Within r²SCAN, Ta2NiOs (space group Fm-3m) is found to have a formation enthalpy of -0.21 eV/atom.

MgCd4O5 (space group Cm) was studied in GGA-PBE (remark: doubtful: it includes the strain energy of another functional's geometry), where its formation enthalpy equals -1.30 eV/atom.

12R-Ba4Mn3NbO12 was studied in r²SCAN, where its formation enthalpy equals -2.77 eV/atom.

Within r²SCAN, Ba2Hg17 (space group R-3m) (no spin) is found to have a formation enthalpy of -0.23 eV/atom.

Within r²SCAN, CsLaO2 (space group P63/mmc) is found to have a formation enthalpy of -2.80 eV/atom.

Within r²SCAN, K2MgGe4 (space group Fddd) is found to have a formation enthalpy of -0.12 eV/atom.

Within r²SCAN, Rh2CuH3 (space group P-3m1) is found to have a formation enthalpy of 0.03 eV/atom.

LiNO3 (space group R-3c) was studied in GGA-PBEsol, where its formation enthalpy equals -1.10 eV/atom. Measurements on it find a formation enthalpy of -482.9 kJ/mol, or -1.001 eV/atom (298.15 K, National Bureau of Standards evaluation of thermochemical measurements).

Cs3YFe2O6 (space group P-3m1) was studied in r2SCAN+U, where its formation enthalpy equals -1.97 eV/atom.

Within r²SCAN, Cu3Au-type Pt3Pb is found to have a formation enthalpy of -0.12 eV/atom.

TiReTc2 (space group P4/mmm) was studied in GGA-PBE, where its formation enthalpy equals -0.25 eV/atom.

Within GGA-PBEsol, CoNiB2 (space group Amm2) is found to have a formation enthalpy of -0.38 eV/atom.

CuCo4S4 (space group P-42m) was studied in r²SCAN, where its formation enthalpy equals -0.34 eV/atom.

Fe3Co4Cu (space group Im-3m) was studied in r²SCAN, where its formation enthalpy equals -0.08 eV/atom.

Within GGA-PBE, VIr7 (space group P4/mmm) is found to have a formation enthalpy of -0.21 eV/atom.

LuCuS2 (space group P3m1) was studied in GGA-PBEsol, where its formation enthalpy equals -1.39 eV/atom.